Simulation summary

Q: What does DFT-HSE06 give for calcium plumbate in Pbam?
A: The V/N is 14 A^3/atom.
In the lab, it shows a volume of 13.73 Å³/atom (diffraction).

Task: estimate the DFT-r2SCAN result for Sc2CrBe3 in R-3m (no spin).
Answer: V/N 13 A^3/atom